Computed values

[DFT (r2SCAN)] O2PtRb2 (Immm): bulk elastic modulus = 63 GPa
[r2SCAN+D4] ClLuO (P4/nmm): density ρ = 7.87 g/cm^3
[DFT (r2SCAN)] MgAl (Fd-3m), on the lattice of LiAl: electronic DOS in a window of about ±0.2 eV centered on the Fermi energy = 0.389 states/eV per atom
[PET-MAD-S 1.6 (machine-learned potential)] Ag2CuIn (I-4m2): C44 = 41.19 GPa, Poisson's ratio from the Hill-averaged bulk and shear moduli = 0.408
[r2SCAN+rVV10] AsTa4Te4 (P4/mcc): density ρ = 8.10 g/cm^3, energy relative to the most stable decomposition products = 125 meV atom⁻¹, cohesive energy per atom = 5.50 eV per atom, N(EF) = 0.38 per eV per atom
[LAK] half-Heusler LuPtSb: ΔHf = -1.28 eV per atom
[r2SCAN+rVV10] RbScTe4 (P4/nbm): density ρ = 5.37 g/cm^3, energy relative to the most stable decomposition products = 16 meV atom⁻¹, cohesive energy per atom = 3.48 eV per atom
[r2SCAN+rVV10] Cl2HoO2Sc (Pmmn): modulus of rigidity = 30 GPa, Young's modulus E = 74 GPa
[DFT (PBEsol)] TaW3 (Cmmm): wavenumber of the lowest-lying optical phonon at the Brillouin zone centre (negative if imaginary) = 95.88 1/cm, total EPC strength λ = 0.194, electron MFP at 300 K = 23.70 nm
[r2SCAN+U] FeMgNiO4 (Imma): average volume per atom = 10.4 A^3/atom
[RPBE] wurtzite BeTe, (0001) biaxial strain, ε = -1.5%: computed band gap = 2.35 eV; vs experiment: unstrained BeTe (F-43m): band gap = 2.8 eV
[rev-vdW-DF2] Fe2SSe (P4mm), sheet, 3 layers (remark: doubtful): cleavage energy Ecl = 0.41 J/m²
[MACE-MPA-0+D3(BJ) (machine-learned potential)] Sb4SeTe5 (P2/m), 2D form, thickness of 2 layers: cleavage energy Ecl = 0.48 J/m²
[r2SCAN+rVV10] BeP2O6 (P61): bulk modulus (K) = 25 GPa, modulus of rigidity = 29 GPa, Young's modulus E = 63 GPa
[DFT (r2SCAN)] Mo2PSb (P-6m2): direction-averaged ρλ = 10.93 10⁻¹⁶ Ω m², product of resistivity and electron mean free path in the ab plane = 13.15 10⁻¹⁶ Ω m², out-of-plane (c-axis) ρλ product = 8.171 10⁻¹⁶ Ω m², Poisson's ratio from the Hill-averaged bulk and shear moduli = 0.262, polycrystalline longitudinal sound velocity = 6.184 km s⁻¹, S-wave velocity of the polycrystalline material = 3.512 km s⁻¹
[DFT (PBE)] AuCs3Se2 (R-3c): magnetization M = 0.00 Bohr magnetons per atom
[DFT (PBEsol)] HfSSi (P4/nmm): average volume per atom = 16.2 A^3/atom; vs experiment: volume = 16.52 Å³/atom (diffraction)
[PBEsol+DMFT at 600 K] Ba2MnTcO6 (P-3m1), double counting: following, kelvin: 600: magnetic-ion character at the poorer band edge in DMFT, set to 0 if gapless or if a wide band determines the gap = 56 %
[r2SCAN+D4] AlCNO2 (Pmmn) (remark: without LO-TO splitting): highest optical phonon frequency at Γ = 2278 1/cm
[DFT (PBEsol)] SrGaSiH (P3m1): polycrystalline shear modulus in the Voigt-Reuss-Hill approximation = 45.13 GPa, Young's modulus E in the Hill approximation = 106.5 GPa, C11 = 153.9 GPa, C12 = 35.85 GPa, C13 = 24.43 GPa
[r2SCAN+rVV10] Rb2AuInI6 (P1): average volume per atom = 44.0 A^3/atom
[a Pourbaix diagram (r2SCAN+U, with tabulated energies of ions and oxides)] CoKO2 (P4/nmm): worst-case fractional loss of atoms except O and H by dissolution or volatilisation at pH 0 for potentials from 1.23 to 1.8 V = 100 %, V(O-containing solid products)/V(parent) at maximum ΔG_pbx over 1.23 to 1.8 V, pH 0 = 0.0, maximum Pourbaix decomposition energy at pH 0 from 1.23 to 1.8 V = 0.64 eV per atom
[DFT (r2SCAN)] Cs2Te6Ti3 (P-31m) (remark: the magnetic order is undecided): magnetization M = 0.18 Bohr magnetons per atom
[r2SCAN+rVV10] Hg3Zn2(PO4)2 (P21/c): ΔHf = -1.73 eV per atom
[DFT (r2SCAN)] TaOs3 (Pm-3m): density ρ = 20.94 g/cm^3, cohesive energy per atom = 8.23 eV per atom, N(EF) = 0.97 per eV per atom
[DFT (PBEsol)] MoN3Ta2 (P-6m2): bulk elastic modulus = 364 GPa
[EAM (force field)] PtCu2Al (Fm-3m): average volume per atom = 12.8 A^3/atom
[PET-MAD-S 1.6 (machine-learned potential)] BInN2 (P-4m2): C44 = 89.25 GPa, Poisson's ratio from the Hill-averaged bulk and shear moduli = 0.302, polycrystalline longitudinal sound velocity = 7.441 km s⁻¹, S-wave velocity of the polycrystalline material = 3.960 km s⁻¹, θD from elastic constants = 612.5 K
[r2SCAN+U] Al3V3O8 (R-3m): average volume per atom = 9.8 A^3/atom
[DFT (PBEsol)] PtTe (P-6m2): electronic DOS in a window of about ±0.2 eV centered on the Fermi energy = 0.587 states/eV per atom, Fermi velocity averaged over the Fermi surface = 5.220 10⁵ m/s, direction-averaged ωp = 5.227 eV, in-plane Drude plasma frequency = 4.070 eV, c-axis Drude plasma frequency = 6.989 eV, direction-averaged ρλ = 11.56 10⁻¹⁶ Ω m²
[DFT (PBE)] A15 AuZr3: average volume per atom = 21.1 A^3/atom; vs experiment: volume = 20.64 Å³/atom (diffraction)
[DFT (r2SCAN)] OsSiTa (Pnma): bulk elastic modulus = 281 GPa